Calculated properties

We ran r2SCAN on GaNi₄Zr (#216) and found that its energy above hull (E_hull) is 36 meV atom⁻¹, its E_coh per atom is 4.93 eV atom⁻¹, its total DOS at the Fermi energy is 0.81 per eV per atom, its bare Sommerfeld coefficient is 11.40 mJ/(mol K²) and its mass density is 8.62 g/cm3.
We ran r2SCAN on Co6IrPt (P-6m2) and found that its energy above hull (E_hull) is 17 meV atom⁻¹, its E_coh per atom is 5.19 eV atom⁻¹, its total DOS at the Fermi energy is 0.79 per eV per atom, its bare Sommerfeld coefficient is 14.96 mJ/(mol K²), its mass density is 12.95 g/cm3 and its E_form (SOC) is -0.041 eV atom⁻¹.
We ran r2SCAN+DMFT at 600 K with a fixed double counting on Fe₃Ge₂Sn (#191) and found that its relative DMFT spectral weight of the magnetic ions at the poorer gap edge (taken as 0 for no gap or a gap set by a wide band) is 0.00 % and its electronic heat capacity coefficient by DMFT is 100.8 mJ/(mol K²).
We ran r2SCAN on Ge₂MoPt₂Si (#26) and found that its energy above hull (E_hull) is 1 meV atom⁻¹, its E_coh per atom is 5.37 eV atom⁻¹, its total DOS at the Fermi energy is 0.21 per eV per atom, its bare Sommerfeld coefficient is 3.00 mJ/(mol K²), its mass density is 11.74 g/cm3 and its E_form (SOC) is -0.448 eV atom⁻¹.
We ran r2SCAN on Li₇NbO₆ (#146) and found that its S_vib at 50 K is 6 J/(mol K), its S_vib at 100 K is 29 J/(mol K), its S_vib at 200 K is 113 J/(mol K), its S_vib at 298 K is 199 J/(mol K), its S_vib at 600 K is 402 J/(mol K) and its S_vib at 1000 K is 570 J/(mol K).
When Ba₂Ga₄MgPt₃ (#115) is calculated with r2SCAN, the energy above hull (E_hull) is 105 meV atom⁻¹, the E_coh per atom is 4.15 eV atom⁻¹, the total DOS at the Fermi energy is 0.62 per eV per atom, the bare Sommerfeld coefficient is 14.6 mJ/(mol K²), the mass density is 8.86 g/cm3 and the E_form (SOC) is -0.717 eV atom⁻¹.
We ran r2SCAN on Ti3TaZn2 (Pmmm) and found that its energy above hull (E_hull) is 36 meV atom⁻¹, its E_coh per atom is 4.30 eV atom⁻¹, its total DOS at the Fermi energy is 0.74 per eV per atom, its bare Sommerfeld coefficient is 10.50 mJ/(mol K²), its mass density is 7.80 g/cm3 and its E_form (SOC) is -0.147 eV atom⁻¹.
When P₃SZr₂ (#99) is calculated with r2SCAN, the energy above hull (E_hull) is 37 meV atom⁻¹, the E_coh per atom is 5.32 eV atom⁻¹, the total DOS at the Fermi energy is 0.18 per eV per atom, the bare Sommerfeld coefficient is 2.58 mJ/(mol K²) and the mass density is 5.01 g/cm3.
When AlB₄Sc (#65) is calculated with r2SCAN, the energy above hull (E_hull) is 5 meV atom⁻¹, the E_coh per atom is 5.93 eV atom⁻¹, the total DOS at the Fermi energy is 0.14 per eV per atom, the bare Sommerfeld coefficient is 1.98 mJ/(mol K²) and the mass density is 3.41 g/cm3.
When chalcopyrite CuGaTe2 (I-42d) is calculated with r2SCAN, the overall Grueneisen parameter (T = 300 K) is 1.078, the heat capacity Cp at 300 K is 96.84 J/(mol K) and the entropy at 298.15 K is 160.56 J/(mol K).
We ran r2SCAN on N₃WY (#63) and found that its S_vib at 50 K is 6.5 J/(mol K), its S_vib at 100 K is 25.0 J/(mol K), its S_vib at 200 K is 63.5 J/(mol K), its S_vib at 298 K is 96.5 J/(mol K), its S_vib at 600 K is 169.0 J/(mol K) and its S_vib at 1000 K is 228.5 J/(mol K).
We ran PBEsol on NiB (Pnma) and found that its lowest zone-center optical phonon frequency (negative if imaginary) is 179.1 1/cm, its average linear CTE at 300 K is 8.707 ×10⁻⁶ K⁻¹, its overall Grueneisen parameter (T = 300 K) is 1.839, its heat capacity Cp at 300 K is 38.14 J/(mol K) and its entropy at 298.15 K is 34.98 J/(mol K). Measurements on NiB (Cmcm) find a heat capacity of 34.63 J/(mol K) (298.15 K) and a standard entropy of 30.1 J/(mol K) (298 K).
We ran PBEsol+DMFT on AgNi2InSb (P3m1) and found that its coefficient of the T-linear term in the electronic heat capacity is 5.180 mJ/(mol K²).
When AuCuP₂Sr₂ (#187) is calculated with r2SCAN, the energy above hull (E_hull) is 21 meV atom⁻¹, the E_coh per atom is 3.93 eV atom⁻¹, the total DOS at the Fermi energy is 0.10 per eV per atom, the bare Sommerfeld coefficient is 1.44 mJ/(mol K²), the mass density is 6.25 g/cm3 and the E_form (SOC) is -0.992 eV atom⁻¹.
We ran r2SCAN on Al₉Cu₄Y₁₁ (#65) and found that its energy above hull (E_hull) is 28 meV atom⁻¹, its E_coh per atom is 4.30 eV atom⁻¹, its total DOS at the Fermi energy is 0.62 per eV per atom, its bare Sommerfeld coefficient is 35.3 mJ/(mol K²) and its mass density is 4.63 g/cm3.
When Mg₂O₃Sc (#71) is calculated with r2SCAN, harmonic, at constant volume, the r2SCAN harmonic phonon heat capacity at 298 K is 116.4 J/(mol K).
When the compound PdGa is calculated with r2SCAN, the relative volume of formation is -13.55 %, the formation energy is -128.06 kJ/mol, the energy relative to competing phases is -20.38 kJ/mol, the elastic modulus (E) is 151.700 GPa, the bulk modulus (K) is 147.8 GPa and the isotropic shear modulus G is 57.1 GPa.
When non-crystalline Nb₀.₆₂La₀.₃₈O₂.₁₂ is calculated with r2SCAN+rVV10 (remark: a learned potential made the glass), the S_vib(300 K) is 2.59 k_B per atom and the E_ZPE is 65.9 meV atom⁻¹.
When Mn2AsO6 (P42/mnm) is calculated with r2SCAN+U, the energy above hull (E_hull) is 26 meV atom⁻¹, the total DOS at the Fermi energy is 0.15 per eV per atom, the bare Sommerfeld coefficient is 3.24 mJ/(mol K²) and the mass density is 5.37 g/cm3.
We ran a learned potential, quasi-harmonic to first order, at constant pressure, on a structure that the potential relaxed and DFT didn't on Ir₂Si₃Te₃ (#148) and found that its constant-pressure heat capacity at 300 K from a machine-learning potential is 180.8 J/(mol K).
We ran r2SCAN on MnPd₁₄Pt (#38) and found that its energy above hull (E_hull) is 15 meV atom⁻¹, its E_coh per atom is 4.24 eV atom⁻¹, its total DOS at the Fermi energy is 1.14 per eV per atom, its bare Sommerfeld coefficient is 42.9 mJ/(mol K²), its mass density is 12.05 g/cm3 and its E_form (SOC) is -0.095 eV atom⁻¹.
When La3Pd8Zn3 (C2/m) is calculated with r2SCAN, the energy above hull (E_hull) is 45 meV atom⁻¹, the E_coh per atom is 4.25 eV atom⁻¹, the total DOS at the Fermi energy is 0.51 per eV per atom, the bare Sommerfeld coefficient is 16.9 mJ/(mol K²) and the mass density is 9.11 g/cm3.
We ran PBEsol+DMFT at 600 K with a fixed double counting on NTiZr₂ (#71) and found that its relative DMFT spectral weight of the magnetic ions at the poorer gap edge (taken as 0 for no gap or a gap set by a wide band) is 0.00 % and its electronic heat capacity coefficient by DMFT is 7.80 mJ/(mol K²).
When AlH3 (Fd-3m) is calculated with r2SCAN, the S_vib at 50 K is 1.2 J/(mol K), the S_vib at 100 K is 5.6 J/(mol K), the S_vib at 200 K is 17.6 J/(mol K), the S_vib at 298 K is 30.0 J/(mol K), the S_vib at 600 K is 66.4 J/(mol K) and the S_vib at 1000 K is 104.8 J/(mol K). When AlH3 (R-3c) is measured, the standard entropy is 30 J/(mol K) (298.15 K, evaluated compilation).